PET-OMAD-S (machine-learned potential) predicts that cubic TiC has a mean linear thermal expansion coefficient at 300 K of 4.196 10⁻⁶/K, a mean Grüneisen parameter at 300 K of 1.191, a heat capacity at constant pressure at 300 K of 35.02 J/(mol K) and an entropy at 298.15 K of 25.96 J/(mol K). In experiments on it, the linear thermal expansion coefficient is 7.4 10⁻⁶/K (B1 (NaCl), MC_x), the heat capacity is 7.987 cal/(mol K) (B1) and the standard entropy is 24.2 J/(mol K) (298.15 K).
PBEsol gives monoclinic ordered Cd0.75Hg0.25S (Cm) a mean linear thermal expansion coefficient at 300 K of 2.703 10⁻⁶/K, a mean Grüneisen parameter at 300 K of 0.321, a heat capacity at constant pressure at 300 K of 46.50 J/(mol K) and an entropy at 298.15 K of 76.66 J/(mol K).
LDA gives B1 NaCl a mean linear thermal expansion coefficient at 300 K of 32.64 10⁻⁶/K, a mean Grüneisen parameter at 300 K of 1.639, a heat capacity at constant pressure at 300 K of 49.72 J/(mol K) and an entropy at 298.15 K of 68.12 J/(mol K). In the lab, NaCl (Fm-3m) shows a linear thermal expansion coefficient of 40.4 10⁻⁶/K (295 K, compiled room-temperature measurements), a Grüneisen parameter of 1.62 (298.15 K, thermodynamic), a heat capacity of 12 cal/(mol K) (298 K) and a standard entropy of 72.02 J/(mol K) (halite, 298.15 K).
PBEsol predicts that rock-salt HfN (Fm-3m) (at 3 GPa) has a mean linear thermal expansion coefficient at 300 K of 5.746 10⁻⁶/K, a mean Grüneisen parameter at 300 K of 1.812, a heat capacity at constant pressure at 300 K of 39.74 J/(mol K) and an entropy at 298.15 K of 43.50 J/(mol K). When HfN (Fm-3m) at ambient pressure is measured, the heat capacity is 40.4 J/(mol K). When HfN (NaCl type, Fm-3m) at ambient pressure is measured, the linear thermal expansion coefficient is 6.6 10⁻⁶/K. When HfN (cubic, Fm-3m) at ambient pressure is measured, the standard entropy is 45.2 J/(mol K) (298 K).
PBE gives rock-salt CaTe (Fm-3m) a mean linear thermal expansion coefficient at 300 K of 16.82 10⁻⁶/K, a mean Grüneisen parameter at 300 K of 1.529, a heat capacity at constant pressure at 300 K of 49.52 J/(mol K) and an entropy at 298.15 K of 83.20 J/(mol K). As measured, it has a standard entropy of 80.8 J/(mol K) (B1, 298.15 K).
PBEsol gives LaScAs2 (P4/mmm) a mean linear thermal expansion coefficient at 300 K of 13.34 10⁻⁶/K, a mean Grüneisen parameter at 300 K of 1.872, a heat capacity at constant pressure at 300 K of 98.36 J/(mol K) and an entropy at 298.15 K of 147.32 J/(mol K).
PET-OMAD-S (machine-learned potential) gives half-Heusler YNiBi a mean linear thermal expansion coefficient at 300 K of 12.44 10⁻⁶/K, a mean Grüneisen parameter at 300 K of 1.760, a heat capacity at constant pressure at 300 K of 73.44 J/(mol K) and an entropy at 298.15 K of 112.92 J/(mol K).
PBEsol predicts that NaCl-type SnSb has a mean linear thermal expansion coefficient at 300 K of 16.56 10⁻⁶/K, a mean Grüneisen parameter at 300 K of 2.020, a heat capacity at constant pressure at 300 K of 51.20 J/(mol K) and an entropy at 298.15 K of 95.96 J/(mol K). In experiments on SnSb (phase not stated), the linear thermal expansion coefficient is 15.8 10⁻⁶/K (298 K).
PBEsol predicts that hexagonal YRu3B2 (P6/mmm) has a mean linear thermal expansion coefficient at 300 K of 7.610 10⁻⁶/K, a mean Grüneisen parameter at 300 K of 2.008, a heat capacity at constant pressure at 300 K of 129.72 J/(mol K) and an entropy at 298.15 K of 156.18 J/(mol K).
PET-OMAD-S (machine-learned potential) predicts that rock-salt NaH (remark: doubtful) has a mean linear thermal expansion coefficient at 300 K of 46.66 10⁻⁶/K, a mean Grüneisen parameter at 300 K of 1.474, a heat capacity at constant pressure at 300 K of 36.74 J/(mol K) and an entropy at 298.15 K of 39.22 J/(mol K). In experiments on NaH (Fm-3m), the linear thermal expansion coefficient is 64 10⁻⁶/K (295 K, quoted from Handbook of Physical Quantities), the heat capacity is 36.39 J/(mol K) (298 K) and the standard entropy is 40 J/(mol K) (cubic, 298 K).
PBEsol gives B2 WMo (Pm-3m) a mean linear thermal expansion coefficient at 300 K of 4.715 10⁻⁶/K, a mean Grüneisen parameter at 300 K of 1.703, a heat capacity at constant pressure at 300 K of 47.70 J/(mol K) and an entropy at 298.15 K of 61.28 J/(mol K).
PET-OMAD-S (machine-learned potential) predicts that cubic ordered Ta0.75Nb0.25 (Fm-3m) has a mean linear thermal expansion coefficient at 300 K of 8.048 10⁻⁶/K, a mean Grüneisen parameter at 300 K of 1.784, a heat capacity at constant pressure at 300 K of 24.56 J/(mol K) and an entropy at 298.15 K of 42.02 J/(mol K).